Within r²SCAN, Sr2PbO4 (space group Pbam) is found to have an average volume per atom of 15.7 A^3/atom. Measurements on Sr2PbO4 (Pbam) find a volume of 15.47 Å³/atom (diffraction). Within r²SCAN, K2TeI2Cl4 (space group #12) is found to have an optical dielectric constant of 3.91. Within DD-r2SCANH with spin-orbit coupling, RbInMo2O8 (space group P-3) is found to have an excess of the smallest direct bandgap over the fundamental bandgap at the DD-r2SCANH level of 0.13 eV. A (101) slab of L10 PdZn was studied in RPBE (remark: on (101), nearest to Pd), where its DFT-RPBE H2 dissociation barrier starting from the gas-phase molecule equals 0.51 eV, its transition-state energy ETS for dissociative adsorption of H2 with the RPBE functional equals 0.51 eV and its RPBE dissociative adsorption energy of H2 (adjacent fragments) equals -0.14 eV. lithium metaborate (LiBO2) (space group #19) (gap: HSE06, wavelength: 193, thickness: 500) was studied in r²SCAN, where its theoretical Kane energy EP of the lowest direct interband transition equals 0.00 eV. Within r²SCAN, Ca2SbI (space group Pnma) is found to have a theoretical lowest direct bandgap of 1.60 eV. Within PBE, Lu2Ru3B10 (space group #10) is found to have a crystal density of 8.71 g/cm³, a decomposition energy (negative if stable) of 141 meV atom⁻¹, an E_coh of 6.50 eV/atom and a N(EF) of 0.36 per eV per atom. The neutral Sb vacancy (site 2 of 2) in In3AsSb2 (space group #44) (under -0.75% of biaxial strain in the (100) plane ({110} on the underlying cubic axes), 30-atom cell, from the pure elements) was studied in PBEsol (remark: doubtful), where its E_f equals 2.00 eV. zinc-blende AlAs (space group F-43m) (-1.6% uniaxial strain along [001]) was studied in PBE+D3, where its average volume per atom equals 23.0 A^3/atom. Experimentally, unstrained AlAs (F-43m) has a volume of 22.67 Å³/atom (diffraction). Within PBEsol, titanium aluminide (TiAl) (space group #123) (3 + 3 superlattice) is found to have an average volume per atom of 16.4 A^3/atom. NbIr (space group P4/mmm) was studied in optB88-vdW, where its average volume per atom equals 16.1 A^3/atom. In experiments on it, the volume is 15.68 Å³/atom (diffraction). KBaPo3 (space group Cmcm) was studied in r2SCAN+rVV10, where its bandwidth of hyperbolic dispersion equals 2.89 eV, its CIE 1976 a,b chroma equals 6, its color coordinate L* equals 70, its redness (a*) equals -3, its CIE b* equals 5 and its minimum plasma frequency over polarization directions equals 0.43 eV. alpha-tantalum (+0.5% biaxial strain in the (001) plane) was studied in r²SCAN, where its average volume per atom equals 18.1 A^3/atom. Experimentally, unstrained Ta (Im-3m) has a volume of 18.01 Å³/atom (diffraction). Within r2SCAN+D4, NbSBr (space group R3m) is found to have a CBM effective mass of 0.89 mₑ. Within PBE+D3(BJ), HfPt3S7Se (space group #156) (at 4.5 GPa) is found to have an average volume per atom of 17.5 A^3/atom. Within r²SCAN, YMgZn (space group #189) is found to have a crystal density of 4.37 g/cm³, a decomposition energy (negative if stable) of -18 meV atom⁻¹, an E_coh of 2.75 eV/atom and a N(EF) of 0.71 per eV per atom.